Computed values

In experiments on PbO (P4/nmm), the volume is 19.84 Å³/atom (diffraction). At the rev-vdW-DF2 level, PbO [Pmn21] shows a mean atomic volume of 19.1 Å³/atom.
When unstrained TiRh (phase not stated) is measured, the band gap is 0 eV (a metal, no gap). At the r²SCAN+rVV10 level, L10 TiRh (biaxial ε∥ = -2%, (001) plane) shows a calculated Eg of 0.00 eV.
According to r²SCAN, Tb2Rh3Si5 [C2/c] has an orbital-resolved DOS at EF for Tb 5d (eV⁻¹ per Tb atom) of 0.45, an orbital-resolved DOS at EF for Rh 4d (eV⁻¹ per Rh atom) of 0.49 and an orbital-resolved DOS at EF for Si 3p (eV⁻¹ per Si atom) of 0.22.
At the r²SCAN level, Sr2Ru3O10 [P-1] shows a net spin moment of 0.00 Bohr magnetons per atom.
According to GGA-PBEsol, Ba2SiSe2S2 [P2_1/m] has a me* of 0.50 mₑ.
At the r²SCAN level, LaCoSiN [P4/nmm] (remark: metallic, and in good metals electrons carry most of the heat) shows a ratio of bulk modulus to shear modulus of 1.81, a longitudinal acoustic velocity of 6.42 km/s, a transverse wave speed cT of 3.62 km/s, a Debye-averaged speed of sound of 4.03 km/s, a Debye temperature of 485 K and a κ_min of 1.2 W/m-K.
At the r²SCAN level, Sr3Ga3Si2 [Cmcm] shows a resistivity × MFP, worst axis of 95.5 ×10⁻¹⁶ Ω m².
At the HSE level, FeHfTe [F-43m] shows a calculated minimum direct band gap of 2.26 eV.